Computed values

According to MACE-MPA-0 (machine-learned potential), tetragonal Ba₂SrGaO (space group No. 123) has a bulk modulus B of 32 GPa. According to r2SCAN+rVV10, P4/mmm TiAl(110) on P-62m SrAs(10-10) has a shortest nearest-neighbor distance across the interface of 2.59 Å and an interface dipole of 1.36 eV. At the r²SCAN level, rhombohedral La₂Pd₆BAs (space group No. 166) shows a mean imaginary dielectric constant ε₂ due to interband transitions at wavelengths of 800 to 2500 nm of 28. According to r²SCAN, Mg2Pt4CuSi3 (space group P-4m2) has a N(E_F) including spin-orbit coupling of 0.31 per eV per atom and an atomisation energy per atom including spin-orbit effects of 4.81 eV/atom. According to r2SCAN+rVV10 with HSE06 band edges, HoNiSb(110) (F4̄3m)/germanium(110) (Fd3̄m), coincidence cell 2 (remark: 4f levels left out) has a valence band discontinuity ΔE_v (positive if higher in HoNiSb) of -0.371 eV and a conduction band discontinuity ΔE_c (positive if higher in HoNiSb) of -0.628 eV. At the r²SCAN level, trigonal Ge₃Se₅ (space group No. 164) shows a magnetic moment of 0.00 μ_B/atom. According to r²SCAN, K2SrTa2O7 (space group I4/mmm) has an average ħω_LO of 69 meV. At the GGA-PBEsol level, rhombohedral Pb₃HgSnS₅ (space group No. 160) (remark: without LO-TO splitting) shows a top zone-centre optical mode of 237 1/cm. According to r2SCAN+D3(BJ), triclinic C₁₄H₁₆Ag₂N₆O₈ (space group No. 2) (remark: without LO-TO splitting) has a top zone-centre optical mode of 3221 1/cm. According to r²SCAN, NiCu (space group Fd-3m) has a nickel site moment of 0.47 Bohr magnetons. At the r²SCAN level, trigonal GaAlN₂ (space group No. 156) (temperature: 300) shows a phonon thermal conductivity along the c axis at 300 K from r2SCAN Boltzmann transport calculations of 134.40 W/(m·K). At the r²SCAN level, orthorhombic Ti₄RhPd (space group No. 65) shows a real relative permittivity (n² − k²) at 633 nm of -1.2 and an imaginary permittivity ε″ at 633 nm of 33. According to r²SCAN, monoclinic Y₂MgPdO₆ (space group No. 14) has an elastic tensor component C46 of -3.0 GPa. According to r²SCAN, rhombohedral Rb₂LiGa₃F₁₂ (space group No. 166) has a hull distance of 8 meV atom⁻¹, a cohesive energy of 4.25 eV/atom and a mass density of 3.95 g/cm³. At the HSE level, Rb3K2US6 (space group C2/m) shows a calculated energy gap of 0.22 eV. At the HSE06 + spin-orbit coupling level, 2H-CuInO2 (space group P63/mmc) shows an intrinsic a-axis thermopower at 900 K of -539 uV/K and an intrinsic S_cc(900 K) of -865 uV/K. According to r2SCAN+U, NdCrO3 (space group Pnma) has a F_vib including zero-point energy at 50 K of 66 meV atom⁻¹, a F_vib including zero-point energy at 100 K of 64 meV atom⁻¹, a F_vib including zero-point energy at 200 K of 56 meV atom⁻¹, a F_vib including zero-point energy at 298 K of 40 meV atom⁻¹, a F_vib including zero-point energy at 600 K of -44 meV atom⁻¹ and a F_vib including zero-point energy at 1000 K of -212 meV atom⁻¹. According to r2SCAN+U, monoclinic Li₂Mn₂(SO₄)₃ (space group No. 15) has a per-atom electron population of the occupied Mn(3d) states of 5.2, a manganese 3d band centre (filled states only, valence band top at zero) of -1.71 eV, a per-atom electron population of the occupied S(3p) states of 1.2, a sulfur 3p band centre (filled states only, valence band top at zero) of -7.04 eV, a per-atom electron population of the occupied O(2p) states of 5.0 and an oxygen 2p band centre (filled states only, valence band top at zero) of -3.79 eV. According to r2SCAN+U, Ba2V(BO3)2 (space group C2/m) has an electric field gradient V_zz at Ba of 16.5 ×10²¹ V/m², an electric field gradient asymmetry η at the barium nucleus of 0.05, a Ba quadrupolar coupling constant C_Q (absolute value) of 94.3 MHz, a Ba NQR frequency ν_NQR (highest line) of 47.2 MHz, an electric field gradient V_zz at V of 1.52 ×10²¹ V/m² and an electric field gradient asymmetry η at the vanadium nucleus of 0.11. According to r²SCAN, tetragonal Ru₂Co₃Al₅ (space group No. 123) has a lattice parameter a of 2.896 Å, a unit cell dimension c of 14.47 Å, a mass density of 7.030 g/cm³, an average nearest-neighbor distance ⟨d_NN⟩ of 2.495 Å and a minimum atomic pair distance r_min of 2.470 Å. According to SevenNet-0 (machine-learned potential), tetragonal Ta₄FeCo (space group No. 97) (+4.5% shear, axes [110] and [001]) has a softest optical mode frequency at q = 0 (negative if unstable) of 80.56 1/cm. At the Boltzmann equation in r2SCAN level, orthorhombic Mg₂OS (space group No. 59) shows a proportion of the phonon thermal conductivity due to interband tunnelling at 300 K in r2SCAN of 4.52 %, a κ_L anisotropy (max/min) at 300 K from the r²SCAN phonon BTE of 1.92, a lattice thermal conductivity along the least conductive direction at 300 K (BTE, r2SCAN) of 6.26 W/(m·K), a r2SCAN average phonon linewidth-to-frequency ratio at 300 K of 1.7 % and a mean κ_lat at T = 300 K obtained by solving the phonon Boltzmann equation with r2SCAN force constants of 8.78 W/(m·K). At the HSE06 + spin-orbit coupling level, holes in BiInS2 (space group C2/m) shows a Seebeck coefficient at 600 K and a carrier concentration of 1e+18 cm⁻³ of 26 uV/K, a Seebeck coefficient at 600 K and a carrier concentration of 1e+19 cm⁻³ of 27 uV/K, a Seebeck coefficient at 600 K and a carrier concentration of 1e+20 cm⁻³ of 32 uV/K and a Seebeck coefficient at 600 K and a carrier concentration of 1e+21 cm⁻³ of 15 uV/K. At the HSE level, orthorhombic KCuNiF₆ (space group No. 46) shows a maximum absolute local magnetic moment on Ni (atomic-sphere integration) of 1.74 Bohr magnetons, a maximum absolute local magnetic moment on Cu (atomic-sphere integration) of 1.27 Bohr magnetons and a maximum absolute local magnetic moment on F (atomic-sphere integration) of 0.13 Bohr magnetons. At the HSE level, alpha-V₂C shows an average volume per atom of 10.5 Å^3/atom. As measured, it has a volume of 10.99 Å³/atom (diffraction). According to GGA-PBEsol, trigonal MoRhCo₂(112̄0) (space group No. 156) (thickness t = 5.3 Å) has a work function φ of 4.44 eV. According to r²SCAN, orthorhombic BaAgGa₂Ge (space group No. 44) has a real relative permittivity (n² − k²) at 633 nm of 7.4 and an imaginary permittivity ε″ at 633 nm of 22. According to r2SCAN+rVV10, monoclinic MgIrBr₆ (space group No. 12) has a hull distance of 70 meV atom⁻¹, a cohesive energy of 3.05 eV/atom, a mass density of 5.10 g/cm³ and a DFT+SOC formation energy of -0.779 eV/atom. At the r²SCAN level, hexagonal YAgSi (space group No. 189) shows a calculated energy gap of 0.00 eV. According to PBEsol+DMFT, TiSn2Te6 (space group P-31m) has a max. long-lived d moment (PM state) of 0.186 Bohr magnetons, a maximum equal-time d-shell moment of 1.540 Bohr magnetons and a quasiparticle mass enhancement of 1.046. According to r²SCAN, YMgRh4Sb2 (space group R-3m) has an average volume per atom of 17.4 Å^3/atom. According to r²SCAN, amorphous Si₀.₉B₀.₁OxNy (N/(N+O) = 0.05) (remark: a learned potential made the glass) has a static dielectric constant of 4.01.